crystal & symmetry & system & theory & remark & result & experiment \\
\hline
Ba2Si3O8 & P21 & - & DFT-r2SCAN & - & shear modulus 35 GPa; Young's modulus 88 GPa & - \\
Li6Pu2O7 & P-1 & - & r2SCAN+U & - & energy above hull 48 meV/atom; density 5.82 g/cm³ & - \\
MgS2O6·6H2O & P-1 & - & r2SCAN+rVV10 shifted to the HSE06 gap & - & onset of direct absorption at 1 per μm 7.38 eV; theoretical onset above band gap 0.08 eV; onset of direct absorption at 10 per μm 7.42 eV; direct absorption at 589 nm 0.00 per μm; efficiency of an ideal solar cell 0.5 μm thick by direct absorption 0.0 % & - \\
BaIrGa4 & Pmma & - & DFT-r2SCAN & - & shear modulus 32.6 GPa; Young's modulus 83.2 GPa; Poisson ratio 0.28; density 7.93 g/cm³; hydrostatic bulk modulus 60.5 GPa; universal anisotropy index 0.76 & - \\
Y6GeAs2S3 & C2/m & - & DFT-r2SCAN & - & field gradient Vzz (Ge) 0.80 ×10²¹ V/m²; field gradient's asymmetry (Ge) 0.42; quadrupole coupling size (Ge) 3.77 MHz; highest NQR line (Ge) 0.619 MHz; field gradient Vzz (As) 1.80 ×10²¹ V/m²; field gradient's asymmetry (As) 0.19 & - \\
Hf2ZrC3 & P-3m1 & neutral Zr vacancy, Zr-rich & DFT-r2SCAN & - & unrelaxed formation energy 10.39 eV; change of net moment 0.0 μB & - \\
Rh5In4Sn & P4/mmm & - & DFT-r2SCAN & - & states at the Fermi level 0.39 per eV per atom & - \\
C4H4BrN2NaO3 & C2/c & - & r2SCAN+rVV10 & - & isochoric specific heat at 298 K 0.777 J/(g K) & - \\
Cs2CuF8 & C2/m & - & DFT-r2SCAN & - & theoretical least direct gap 0.34 eV & - \\
C7NBrF4 & Pna21 & - & r2SCAN+rVV10 & - & field gradient Vzz (N) -8.10 ×10²¹ V/m²; field gradient's asymmetry (N) 0.21; quadrupole coupling size (N) 4.00 MHz; highest NQR line (N) 3.22 MHz; field gradient Vzz (Br) 85.4 ×10²¹ V/m²; field gradient's asymmetry (Br) 0.15 & - \\
YScCu2As4 & P4mm & - & DFT-r2SCAN & - & elastic constant (C11) 183 GPa; elastic constant (C12) 68.4 GPa; elastic constant (C13) 61.7 GPa; elastic constant (C33) 146 GPa; elastic constant (C44) 45.0 GPa; elastic constant (C66) 62.0 GPa & - \\
Ga2Te3 & Imm2 & - & r2SCAN+rVV10 & without LO-TO splitting & highest zone-center phonon 230 cm⁻¹ & - \\
MnTc3O8 & Cm & spin-unpolarized & DFT-r2SCAN & - & density 6.52 g/cm³; cohesive energy 5.31 eV/atom; states at Fermi level 0.463 per eV per atom & - \\
NaReF6 & Fm-3m & - & DFT-PBEsol & - & formation energy -2.35 eV per atom & - \\
AgCu2TaSe4 & P-42m & - & r2SCAN+rVV10 & - & magnetic moment 0.00 μB per atom & - \\
Ti6GaP2 & P-62m & - & DFT-r2SCAN & - & permittivity at 633 nm (ε1) -6.4; permittivity at 633 nm (ε2) 23 & - \\
V3TeI4Cl3 & Cm & - & r2SCAN+U+rVV10 & - & theoretical band gap 0.37 eV & - \\
Ra3HgTa2O9 & P-3m1 & - & DFT-HSE06 & - & theoretical least direct gap 4.99 eV; theoretical band gap with spin-orbit coupling 4.57 eV; theoretical least direct gap with spin-orbit coupling 4.78 eV & - \\
Hf6TiC5N2 & Cm & neutral vacancy on the N sublattice (V_N) (next to 3 Hf and 3 Ti), supercell size: 42 atoms & DFT-r2SCAN & doubtful: the average over energy may be far from the value at the Fermi level itself, and can even change the other way & density of states within about 0.4 eV of the Fermi level 0.164 states/eV per atom & - \\
alpha-Sm & - & - & DFT-r2SCAN & - & volume 34.5 Å³ per atom & volume 33.12 Å³/atom (diffraction) \\
Hf3AlN(001)/Ca3GeO(110) interface & - & - & r2SCAN+rVV10 with HSE06 band edges & this method failed a lab check: a barrier's change between two metals on one substrate & electron barrier 0.28 eV; hole barrier 0.33 eV & - \\
Sr2Li2HfSe5 & C2/m & biaxially strained by -1.5% in the (001) plane & DFT-HSE06 & - & theoretical band gap 1.46 eV & - \\
Cs2BiSbS4 & R3m & periodic 1/1 multilayer & DFT-HSE06 & - & density 5.035 g/cm³; mean distance to the nearest neighbour 2.981 Å; lattice constant a 4.127 Å; lattice constant c 48.63 Å; mean distance from Bi to its 6 nearest neighbours 2.845 Å; mean distance from Sb to its 6 nearest neighbours 2.802 Å & - \\
Sr3SnTe4 & P4/mmm & - & HSE06 with spin–orbit coupling & - & undoped conductivity over relaxation time (600 K) 0.00034 ×10¹⁸ per Ω m s; undoped conductivity over relaxation time (900 K) 0.017 ×10¹⁸ per Ω m s & - \\